Calculated properties

We ran r2SCAN meta-GGA on Sc₂O (space group P6₃mc) and found that its cell volume per atom is 15.6 Å^3/atom.
We ran r2SCAN meta-GGA on ZnInGaSe₂S₂ (space group C2) and found that its cell volume per atom is 24.4 Å^3/atom.
We ran DFT (PBEsol) on Ba₅In (space group P4/mmm) (under uniaxial strain of +2% in the [100] direction) and found that its cell volume per atom is 51.6 Å^3/atom.
When monazite-type terbium(III) phosphate is calculated with r2SCAN meta-GGA, the cell volume per atom is 11.4 Å^3/atom. In experiments on TbPO4 (I41/amd), the volume is 12.18 Å³/atom (diffraction).
We ran DFT (PBEsol) on Sr₃CaBr₈ (space group I4/mmm) and found that its cell volume per atom is 31.6 Å^3/atom.
We ran r2SCAN meta-GGA on Ga₂SiO₅ (space group Cc) (spin polarisation off) and found that its cell volume per atom is 10.4 Å^3/atom.
We ran SevenNet-l3i5 (machine-learned potential) on Ba₃Fe₂SnO₉ (space group P3̄m1) and found that its cell volume per atom is 13.8 Å^3/atom.
When Zr₄Sb₂O₁₃ (space group C2/c) is calculated with r2SCAN meta-GGA, the cell volume per atom is 11.7 Å^3/atom.
When CuAgB₂S₄ (space group I4̄) is calculated with DFT-LDA, the cell volume per atom is 14.5 Å^3/atom.
We ran r2SCAN meta-GGA on MnRh₁₂Pt₃ (space group P4/mmm) and found that its cell volume per atom is 14.0 Å^3/atom.
We ran MS1 on C40 chromium disilicide (under uniaxial strain of -2.4% in the [0001] direction) and found that its cell volume per atom is 11.5 Å^3/atom. In the lab, unstrained CrSi2 (P6422) shows a volume of 12.02 Å³/atom (diffraction).
When Sc₄NSe₃ (space group Cmmm) is calculated with DFT (PBEsol), the cell volume per atom is 17.5 Å^3/atom.
We ran r2SCAN meta-GGA on pentavanadium octasulfide (space group C2/m) and found that its cell volume per atom is 17.5 Å^3/atom.
We ran DFT (PBEsol) on Zn₃PI₃ (space group Pm) and found that its cell volume per atom is 28.9 Å^3/atom.
We ran r2SCAN+U on CaCu₃O₄ (space group Cmmm) and found that its cell volume per atom is 12.0 Å^3/atom.
When RhIr₂Sn₄ (space group C2/m) is calculated with r2SCAN meta-GGA, the cell volume per atom is 21.2 Å^3/atom.